With r²SCAN, we obtain for Sr3WN4 (Pmn21) a low-frequency dielectric constant of 10.1. Calculations on MgZn₂(AsO₄)₂ (No. 14) with r²SCAN yield a low-frequency dielectric constant of 7.5. With GGA-PBEsol, we obtain for Zr₂TiPt₃GeSi₂ (No. 44) (strained +1.5% in shear between [010] and [001]) a low-frequency dielectric constant of 21.6. With GGA-PBEsol, we obtain for scandium gallium aluminum nitride (Sc₂GaAlN₄) (No. 10) (remark: doubtful) a low-frequency dielectric constant of 37.4. With r2SCAN and r2SCAN+rVV10, we obtain for SrLaAgSeS₂ (No. 63) a low-frequency dielectric constant of 14.8. With r2SCAN+U and HSE06, we obtain for LiMnP3O9 (P212121) a low-frequency dielectric constant of 6.9. Calculations on lithium silver gallium oxide (LiAg₂Ga₃O₆) (No. 12) with GGA-PBEsol (remark: doubtful) yield a low-frequency dielectric constant of 11.8. Calculations on copper niobium oxide (CuNbO₃) (No. 12) (+2.4% biaxial strain in (001), no Poisson relaxation) with r²SCAN (remark: doubtful) yield a low-frequency dielectric constant of 18.4. With r²SCAN, we obtain for Au₃SbS₃ (No. 161) a low-frequency dielectric constant of 12.3. Calculations on ordered Hf₀.₅Ti₀.₅S₃ (No. 6) with r2SCAN and r2SCAN+rVV10 yield a low-frequency dielectric constant of 11.7. With r2SCAN and r2SCAN+rVV10, we obtain for NH4CdCl3-type RbPbI₃ a low-frequency dielectric constant of 12.2. With r2SCAN+D3(BJ)-ATM, we obtain for TiSi₂C₃ (No. 156) a low-frequency dielectric constant of 16.0. With GGA-PBEsol, we obtain for CdZn3S3Se (Cm) a low-frequency dielectric constant of 9.5. Calculations on IrAsS (Pca21) with r²SCAN yield a low-frequency dielectric constant of 16.7. With r²SCAN, we obtain for Ag₃NSeO₃ (No. 161) a low-frequency dielectric constant of 8.9. With r²SCAN, we obtain for Li2ZnBr4 (P-42m) a low-frequency dielectric constant of 5.0. With HSEsol, we obtain for InAlP2 (Pna21) a low-frequency dielectric constant of 10.6. Calculations on ordered Al₀.₇₅Ga₀.₂₅O (No. 1) ([001] axis strained uniaxially by -2.4%) with GGA-PBEsol yield a low-frequency dielectric constant of 7.3. With GGA-PBEsol, we obtain for SrAs₂Se₄ (No. 1) (remark: doubtful) a low-frequency dielectric constant of 20.6. With r²SCAN, we obtain for yttrium silver oxide (YAgO₂) (No. 166) a low-frequency dielectric constant of 9.9. Calculations on InAlP2S8 (P222) with r2SCAN and r2SCAN+rVV10 yield a low-frequency dielectric constant of 5.3. With r²SCAN, we obtain for magnesium selenide (MgSe) (No. 36) a low-frequency dielectric constant of 6.7. With GGA-PBEsol, we obtain for Na2LiH2At (I4/mmm) a low-frequency dielectric constant of 12.8. With r²SCAN, we obtain for Ca₂NI (No. 194) (biaxially strained by +3% in the (101̄0) plane) a low-frequency dielectric constant of 15.6. With AM05, we obtain for lithium nitride (Li₃N) (No. 191) (biaxially strained by +2% in the (0001) plane) (remark: doubtful) a low-frequency dielectric constant of 11.9. In experiments on unstrained Li3N (P6/mmm), the static permittivity is 10.5 (in the basal plane, infrared reflectivity). With GGA-PBEsol, we obtain for sodium rhodium selenide (NaRhSe₂) (No. 166) (remark: doubtful) a low-frequency dielectric constant of 18.8. Calculations on Ca₃PBr₃ (No. 221) ([001] axis strained by -1.5%, remaining dimensions unchanged) with LDA (remark: doubtful) yield a low-frequency dielectric constant of 11.3. With r2SCAN and HSE06, we obtain for Ho₂Cu(SO₄)₂(TeO₃)₂ (No. 2) a low-frequency dielectric constant of 9.2. With r2SCAN+D3(BJ)-ATM, we obtain for palladium fluoride (PdF₄) (No. 43) (biaxially strained by +2.4% in the (001) plane) (remark: doubtful) a low-frequency dielectric constant of 5.1. Calculations on ordered Mg₀.₂₅Zn₀.₇₅Se (No. 215) with GGA-PBEsol yield a low-frequency dielectric constant of 9.5. Calculations on strontium lead nickel oxide (Sr₃PbNiO₆) (No. 167) with r2SCAN+U and HSE06 yield a low-frequency dielectric constant of 13.5. With r2SCAN+U and HSE06, we obtain for calcium manganese germanide (CaMnGe) (No. 129) a low-frequency dielectric constant of 22.4.